| crystal | symmetry | measured | theory | atomic volume [Å³ per atom] |
|---|---|---|---|---|
| CaB₆ | Pm3̄m | volume 10.21 Å³/atom (diffraction) | AM05 | 10.1 |
| CaZnGa3 | I-4m2 | - | r²SCAN+SOC | 19.1 |